First-principles data

| formula | space group | system | theory | result | expt. |
|---|---|---|---|---|---|
| YBi$_2$RuO$_8$ | No. 65 | - | r2SCAN | maximum spin moment within an atomic sphere 1.40 μ_B | - |
| Li3BaGe2 | C2/m | (20-1) surface | r2SCAN | WF 2.2 eV | - |
| Y$_3$Pd$_2$Pt | No. 11 | - | r2SCAN | density of states at the Fermi energy including spin-orbit interaction 0.60 per eV per atom | - |
| Re$_7$Ir | No. 164 | - | r2SCAN | calculated bandgap energy 0.0 eV | - |
| PdNi2AgSn2 | Cmmm | +2.4% biaxial strain in the (100) plane | PBEsol | atomic volume 18 Å³ per atom | - |
| Ca$_2$Mg$_6$Sn$_3$ | No. 189 | - | r2SCAN | density of states at the Fermi energy including spin-orbit interaction 0.28 per eV per atom | - |
| Fe$_3$Ir$_{13}$ | No. 38 | - | r2SCAN | incompressibility 320 GPa | - |
| MnFeRuGe | No. 216 | - | r2SCAN | minimum Fe–Ge interatomic distance 2.55 Å; minimum Mn–Fe interatomic distance 2.55 Å; minimum Mn–Ru interatomic distance 2.55 Å | - |
| AgVTeO$_6$ | No. 163 | CB electrons | HSE06 with spin–orbit coupling | Seebeck coefficient α for a doping density of 1e+18/cm³ at 900 K -544 μV K⁻¹; Seebeck coefficient α for a doping density of 1e+19/cm³ at 900 K -478 μV K⁻¹; Seebeck coefficient α for a doping density of 1e+20/cm³ at 900 K -284 μV K⁻¹; Seebeck coefficient α for a doping density of 1e+21/cm³ at 900 K -103 μV K⁻¹ | - |
| V$_3$CrC$_4$ | No. 123 | - | RPA@r2SCAN | formation energy -0.3 eV per atom | - |
| InBSb$_2$ | No. 115 | - | r2SCAN | mean density of states in a window of roughly ±0.2 eV centred on E$_F$ 0.076 states/eV per atom | - |
| Hg$_2$MnTi$_2$S$_6$ | No. 12 | - | r2SCAN+rVV10 | saturation magnetisation μ_0M_s 0.13 T; P(E$_F$) -40 % | - |
| SrCu$_2$Ga | No. 166 | - | r2SCAN | minimum Cu–Ga interatomic distance 2.47 Å; minimum Sr–Cu interatomic distance 3.01 Å | - |
| YRu$_2$SiP | No. 107 | - | r2SCAN | Re ε$_r$ at 633 nm wavelength 5.6; imaginary relative permittivity (2nk) at 633 nm 12 | - |
| BaAu$_5$Sn$_2$ | No. 71 | - | r2SCAN | optical reflectivity R at 450 nm 55 %; optical reflectivity R at 550 nm 61 %; optical reflectivity R at 633 nm 62 %; optical reflectivity R at 650 nm 61 % | - |
| Na$_2$TeO$_4$ | No. 139 | - | r2SCAN | atomic volume 13 Å³ per atom | Na2TeO4 (Pbcn): volume = 13.22 Å³/atom (diffraction) |